Simulation summary

PBEsol gives PtPd6Cu [Fm-3m] a ΔEf of -0.05 eV atom⁻¹.
r2SCAN predicts that the (001) surface of HfTiCu [P4/nmm] (10.6 Å film) has an average nearest-neighbor distance of 2.704 Å, a slab thickness d between the centres of the outermost atoms of 8.349 Å and a minimum interatomic distance of 2.648 Å.
HSE06 gives a magnesium-on-lanthanum antisite (Mg_La) in La₂MgNiO₆ [R3̄] a (+1/-1) level relative to the valence band maximum of 0.73 eV and a (+1/-1) level's depth below the conduction band minimum of 1.95 eV.
r2SCAN gives Au₄NiSc₅ [P4/mmm] an incompressibility of 116 GPa.
strained cells' levels (r2SCAN, without spin-orbit coupling) predicts that In4Se3 [Pnnm] (temperature: 600, bands: hse06, carriers: electrons, doping: 19) has a deformation potential Ξ of the conduction band of 2.5 eV.
rVV10 predicts that NbTe2 [P-6m2] (-3% uniaxial strain along [1-100]) has a calculated bandgap energy of 0.00 eV. Measurements on unstrained NbTe2 (C2/m) find a band gap of 0 eV (a metal, no gap).
r2SCAN+rVV10 gives Bi₂S₄Sr₃Te₂ [R3̄m] (remark: without LO-TO splitting) a maximum zone-center phonon frequency (no LO-TO splitting) of 273 cm^-1.
PBEsol predicts that CLa₃P [Cmcm] has an elastic Debye temperature θD of 268.3 K.